First-principles data

r²SCAN gives tetragonal BFe₂ (I4/mcm, tetragonal) a modulus of rigidity (G) of 138 GPa. r²SCAN gives BaGa₂O₁₄P₄ (P1̄, triclinic) a modulus of rigidity (G) of 50.6 GPa, a Young's modulus of 121 GPa, a Poisson's ratio ν of 0.19, a mass per unit volume of 3.78 g cm⁻³, an inverse volume compressibility of 62.9 GPa and a universal elastic anisotropy (AU) of 0.30. r²SCAN gives Sc3SnB (Pm-3m) a modulus of rigidity (G) of 75 GPa and a Young's modulus of 175 GPa. r²SCAN gives Al₅NbRu₆ (Cmmm, orthorhombic) a modulus of rigidity (G) of 117 GPa, a Young's modulus of 301 GPa, a Poisson's ratio ν of 0.28, a mass per unit volume of 8.42 g cm⁻³, an inverse volume compressibility of 229 GPa and a universal elastic anisotropy (AU) of 0.02. r²SCAN predicts that InRh₂Ta₂ (I4/mmm, tetragonal) has a modulus of rigidity (G) of 47.8 GPa, a Young's modulus of 132 GPa, a Poisson's ratio ν of 0.38, a mass per unit volume of 13.4 g cm⁻³, an inverse volume compressibility of 182 GPa and a universal elastic anisotropy (AU) of 1.6. r²SCAN predicts that Hf₄N₅ (I4/m, tetragonal) has a modulus of rigidity (G) of 150 GPa, a Young's modulus of 369 GPa, a Poisson's ratio ν of 0.23, a mass per unit volume of 11.5 g cm⁻³, an inverse volume compressibility of 225 GPa and a universal elastic anisotropy (AU) of 0.14. r²SCAN predicts that V2TcFe (Fm-3m) has a modulus of rigidity (G) of 106 GPa and a Young's modulus of 263 GPa. r²SCAN predicts that Pd₃Sb₄U₃ (I4̄3d, cubic) has a modulus of rigidity (G) of 44.6 GPa, a Young's modulus of 116 GPa, a Poisson's ratio ν of 0.30, a mass per unit volume of 10.8 g cm⁻³, an inverse volume compressibility of 94.7 GPa and a universal elastic anisotropy (AU) of 0.01. r²SCAN gives As₃Ba₂Pt₇Sc (I4̄m2, tetragonal) a modulus of rigidity (G) of 40 GPa and a Young's modulus of 108 GPa. r²SCAN gives Al₄CNi₁₂ (P4/mmm, tetragonal) a modulus of rigidity (G) of 92.3 GPa, a Young's modulus of 240 GPa, a Poisson's ratio ν of 0.30, a mass per unit volume of 7.43 g cm⁻³, an inverse volume compressibility of 201 GPa and a universal elastic anisotropy (AU) of 0.50. r²SCAN predicts that NaNd₂O₆Os (P2₁/c, monoclinic) has a modulus of rigidity (G) of 59.8 GPa, a Young's modulus of 155 GPa, a Poisson's ratio ν of 0.29, a mass per unit volume of 7.62 g cm⁻³, an inverse volume compressibility of 125 GPa and a universal elastic anisotropy (AU) of 0.20. r²SCAN predicts that Mn₃Pd₁₂V (P4/mmm, tetragonal) has a modulus of rigidity (G) of 63.4 GPa, a Young's modulus of 169 GPa, a Poisson's ratio ν of 0.33, a mass per unit volume of 10.5 g cm⁻³, an inverse volume compressibility of 165 GPa and a universal elastic anisotropy (AU) of 1.2. r²SCAN+rVV10 gives AgInSiSe4 (I-4) a modulus of rigidity (G) of 19 GPa and a Young's modulus of 49 GPa. r²SCAN predicts that AuHgRe₂Ti₃ (Cmmm, orthorhombic) has a modulus of rigidity (G) of 75 GPa and a Young's modulus of 197 GPa. r²SCAN predicts that C₃Si₂Ti₅ MAX phase has a modulus of rigidity (G) of 142 GPa, a Young's modulus of 339 GPa, a Poisson's ratio ν of 0.19, a mass per unit volume of 4.46 g cm⁻³, an inverse volume compressibility of 185 GPa and a universal elastic anisotropy (AU) of 0.04. r²SCAN predicts that Nb6O13 (C2/m) has a modulus of rigidity (G) of 54.7 GPa, a Young's modulus of 149 GPa, a Poisson's ratio ν of 0.36, a mass per unit volume of 4.90 g cm⁻³, an inverse volume compressibility of 173 GPa and a universal elastic anisotropy (AU) of 0.89. r²SCAN gives FePd₂Pt₂ (I4/mmm, tetragonal) a modulus of rigidity (G) of 72.8 GPa, a Young's modulus of 196 GPa, a Poisson's ratio ν of 0.34, a mass per unit volume of 15 g cm⁻³, an inverse volume compressibility of 210 GPa and a universal elastic anisotropy (AU) of 0.76. r²SCAN gives Al₆Ga₂Pt (Immm, orthorhombic) a modulus of rigidity (G) of 46.0 GPa, a Young's modulus of 118 GPa, a Poisson's ratio ν of 0.29, a mass per unit volume of 5.13 g cm⁻³, an inverse volume compressibility of 91.7 GPa and a universal elastic anisotropy (AU) of 0.88. r²SCAN predicts that Ag₁₂Ba₂In₇ (P6̄, hexagonal) has a modulus of rigidity (G) of 16 GPa and a Young's modulus of 43 GPa. r²SCAN gives sanmartinite (O₄WZn) a modulus of rigidity (G) of 55.3 GPa, a Young's modulus of 149 GPa, a Poisson's ratio ν of 0.35, a mass per unit volume of 7.91 g cm⁻³, an inverse volume compressibility of 158 GPa and a universal elastic anisotropy (AU) of 0.97. In experiments on O4WZn (P2/c), the density is 7.872 g/cm³ (sanmartinite, X-ray density) and the bulk modulus is 145 GPa (wolframite). r²SCAN+U gives NiO₆TiW (P3̄1c, trigonal) a modulus of rigidity (G) of 82.0 GPa, a Young's modulus of 210 GPa, a Poisson's ratio ν of 0.28, a mass per unit volume of 6.63 g cm⁻³, an inverse volume compressibility of 150 GPa and a universal elastic anisotropy (AU) of 0.44. r²SCAN+rVV10 predicts that Bi₄Ti (P4/mcc, tetragonal) has a modulus of rigidity (G) of 19 GPa and a Young's modulus of 48 GPa. r²SCAN gives Ag₄Se₂Te (P1, triclinic) a modulus of rigidity (G) of 9.9 GPa, a Young's modulus of 27.5 GPa, a Poisson's ratio ν of 0.38, a mass per unit volume of 7.25 g cm⁻³, an inverse volume compressibility of 37.1 GPa and a universal elastic anisotropy (AU) of 1.5. r²SCAN predicts that orthorhombic perovskite O₃RuSr has a modulus of rigidity (G) of 77 GPa. In experiments on it, the shear modulus is 60.1 GPa (sound velocities). r²SCAN predicts that BaPd4Ge4 (I4/m) has a modulus of rigidity (G) of 26.8 GPa, a Young's modulus of 73.2 GPa, a Poisson's ratio ν of 0.37, a mass per unit volume of 7.87 g cm⁻³, an inverse volume compressibility of 91.5 GPa and a universal elastic anisotropy (AU) of 2.7. r²SCAN predicts that Cu₂DyP₂ (P3̄m1, trigonal) has a modulus of rigidity (G) of 48 GPa and a Young's modulus of 125 GPa. r²SCAN gives O₇Sn₂Tb₂ (Fd3̄m, cubic) a modulus of rigidity (G) of 103 GPa, a Young's modulus of 262 GPa, a Poisson's ratio ν of 0.27, a mass per unit volume of 7.84 g cm⁻³, an inverse volume compressibility of 189 GPa and a universal elastic anisotropy (AU) of 0.01. r²SCAN predicts that N₃Na (C2/m, monoclinic) has a modulus of rigidity (G) of 10 GPa and a Young's modulus of 27 GPa. r²SCAN gives GdTa3O9 (C2/m) a modulus of rigidity (G) of 104 GPa, a Young's modulus of 266 GPa, a Poisson's ratio ν of 0.28, a mass per unit volume of 9.20 g cm⁻³, an inverse volume compressibility of 198 GPa and a universal elastic anisotropy (AU) of 0.85. r²SCAN predicts that ZrVAl (Imma) has a modulus of rigidity (G) of 69.7 GPa, a Young's modulus of 173 GPa, a Poisson's ratio ν of 0.24, a mass per unit volume of 5.23 g cm⁻³, an inverse volume compressibility of 112 GPa and a universal elastic anisotropy (AU) of 0.24. r²SCAN predicts that RbTi2(PO4)3 (R-3c) has a modulus of rigidity (G) of 62.2 GPa, a Young's modulus of 160 GPa, a Poisson's ratio ν of 0.29, a mass per unit volume of 3.26 g cm⁻³, an inverse volume compressibility of 124 GPa and a universal elastic anisotropy (AU) of 0.58. Experimentally, RbTi2(PO4)3 (R-3c) has a bulk modulus of 104 GPa (R-3c, single crystal, high-pressure single-crystal XRD). r²SCAN+rVV10 gives BaCa2Bi2 (P-3m1) a modulus of rigidity (G) of 17.5 GPa, a Young's modulus of 44.0 GPa, a Poisson's ratio ν of 0.26, a mass per unit volume of 5.26 g cm⁻³, an inverse volume compressibility of 29.9 GPa and a universal elastic anisotropy (AU) of 0.44.